Computed values

crystal  space group  system  theory  result  experiment
SnLa5Sb4  I4/m  -  r²SCAN+rVV10  bare plasma frequency ω_pl 2.39 eV; √⟨v_F²⟩ 3.95 ×10⁵ m/s; ρλ 36.8 ×10⁻¹⁶ Ω m²; smallest principal plasma frequency 2.08 eV; largest principal plasma frequency 2.91 eV; best-axis ρλ 24.4 ×10⁻¹⁶ Ω m²  -
cubic YOH  F-43m  -  SG4  calculated VBM–CBM gap 3.52 eV  YOH (fcc): optical gap = 3.6 eV (film, direct allowed transitions, approximate value)
tin disulfide  Fd-3m  -  DFT-r2SCAN  energy above the convex hull 0.0 meV atom⁻¹; energy of cohesion 3.54 eV atom⁻¹; crystal density 4.27 g/cm3; formation energy per atom including spin-orbit coupling -0.483 eV atom⁻¹  SnS2 (P-3m1): cohesive energy = 3.49 eV per atom (heats of formation), formation enthalpy = -153 kJ/mol; SnS2 (α): density = 4.5 g/cm³
CdTl4I6  P4/mnc  -  r²SCAN+rVV10  bulk modulus B_0 19 GPa  -
CH8N4O4S  P-1  at 1.5 GPa  r²SCAN+rVV10  electron band mass 4.44 m₀  -
WBaN3  P1  -  DFT-r2SCAN  a-axis lattice constant 3.722 Å; unit-cell parameter b 6.609 Å; unit-cell edge length c 6.880 Å  -
luzonite-type Ga0.75Al0.25As  -  -  DFT-HSE06  calculated VBM–CBM gap 1.66 eV  Ga0.75Al0.25As (alloy, F-43m): band gap = 1.81 eV (film, 300 K, direct, reflectivity)
PtGe  P63/mmc  -  DFT-r2SCAN  bulk modulus B_0 167 GPa  -